Q: What does r2SCAN give for triclinic BaSrB2O5 in P-1, #2?
A: The formation energy is -2.98 eV per atom.

Task: estimate the r2SCAN with independent particles and HSE06's gap, where absorption reaches 1 per μm result for trigonal Ba3Hf2SbO9 in P3m1, #156 (remark: by direct transitions alone, 0.12 eV above the indirect gap).
Answer: photon energy at which absorption reaches 1 per μm 3.34 eV

Task: estimate the r2SCAN result for 10^17.4 cm⁻³ Be-doped 4H-SiC from growth at 1625 °C and anion share 1.
Answer: log10 of the compensating charge per cm³ 14.57 and supersaturation -0.0438 eV

Task: estimate the LDA result for tetragonal YScAl2N4 in P4mm, #99 (remark: doubtful: the gap is so narrow that the bands may be crossed or inverted).
Answer: calculated smallest direct gap 0.133 eV

Q: What does LDA give for monoclinic AlRh5V6O24 in C2/m, #12?
A: The magnetic moment is 0.00 μB per atom.

Task: estimate the SevenNet-0 (machine-learned potential) result for hcp Sc in P63/mmc.
Answer: volume 24.6 Å³ per atom
When it is measured, the volume is 25.00 Å³/atom (diffraction).

Q: What does DD-r2SCANH with spin-orbit coupling give for α-stannous selenide in Pnma, #62?
A: The calculated band gap is 1.10 eV.
When SnSe (Pnma) is measured, the band gap is 0.98 eV (orthorhombic layered, 80 K, optical absorption).

Task: estimate the r2SCAN result for orthorhombic divanadium phosphide in Pmmn, #59.
Answer: largest atomic moment 0.90 μB, magnetisation 0.00 T, size of the spin polarisation at Fermi level 0.0 % and lead of parallel spins over the best other order -14 meV per magnetic atom

Q: What does r2SCAN give for cubic Ba2ZnCl6 in Fm-3m, #225 (temperature: 600, doping: 21)?
A: The conductivity mass with 10²¹ electrons per cm³ at 600 K is 0.61 mₑ, the complexity factor with 10²¹ electrons per cm³ at 600 K is 1.6, the peak power factor with electrons at 600 K for 10 fs along the best axis is 16.2 μW/(cm K²), the conductivity mass with 10²¹ holes per cm³ at 600 K is 2.64 mₑ, the complexity factor with 10²¹ holes per cm³ at 600 K is 2.0 and the peak power factor with holes at 600 K for 10 fs along the best axis is 36.0 μW/(cm K²).

Task: estimate the G0W0 with spin-orbit coupling result for monoclinic lead monosulfide in C2/m, #12.
Answer: calculated band gap 1.02 eV
As measured, PbS (phase not stated) has a band gap of 0.4 eV (195 K).

Task: estimate the r2SCAN result for tetragonal Ba2Ge in I4/mcm, #140.
Answer: density 4.52 g/cm³, energy above competing phases 190 meV/atom and cohesive energy 3.10 eV/atom

Q: What does PBEsol give for cubic Ba4SeO3 in Pm-3m, #221?
A: The mean electronic relative permittivity is 4.860, the long-wavelength refractive index (mean over directions) is 2.205 and the birefringence (extraordinary less ordinary index) is 0.000.

Q: What does PBEsol give for the (11-20) surface of trigonal CdSnSb2 in P3m1, #156 (9.2 Å thick layer)?
A: The surface electron affinity is 4.33 eV.

Q: What does r2SCAN give for tetragonal potassium aluminium tetrafluoride in P4/mmm, #123?
A: The calculated least direct gap is 8.38 eV.

Q: What does r2SCAN give for Bi2CdS4 in Fd-3m?
A: The density is 5.79 g/cm³, the energy above competing phases is 30 meV/atom and the cohesive energy is 3.00 eV/atom.

Q: What does HSEsol give for orthorhombic NaLiAl2Se4 in Amm2, #38?
A: The formation energy is -1.17 eV per atom.

Task: estimate the r2SCAN+rVV10 result for rhombohedral Zr2Ru3Sb2 in R3m, #160.
Answer: formation energy -0.70 eV per atom

Task: estimate the HSE06 result for orthorhombic PO2 in Pnma, #62.
Answer: electronic permittivity 2.76, lowest optical vibration at Γ 62 cm⁻¹ and highest vibration at Γ, with the longitudinal shift 1348 cm⁻¹

Task: estimate the PBEsol result for the (110) surface of orthorhombic SnSiO4 in C2221, #20 (10.2 Å thick layer).
Answer: surface ionization energy 8.37 eV

Q: What does DD-r2SCANH with spin-orbit coupling give for RbB2F7 in C2?
A: The calculated band gap is 15.43 eV.

Q: What does r2SCAN give for monoclinic Li3Cu5Ge4O12 in P2/m, #10?
A: The magnetic moment is 0.00 μB per atom.

Q: What does r2SCAN+rVV10, with polar phonons by Feynman's polaron give for monoclinic zinc hexathiohypodiphosphate in C2/m, #12?
A: The mass of the electrons' large polaron is 0.395 mₑ.

Task: estimate the PBEsol+D3 result for β-silver monoiodide in P63mc, #186 (at 1 gigapascals).
Answer: calculated smallest direct gap 1.567 eV
Experiment gives AgI (P63mc) at ambient pressure a band gap of 2.8 eV.

Q: What does vdW-DF3-opt2 give for monoclinic PdZr2S4 in Pm, #6?
A: The formation energy is -1.41 eV per atom.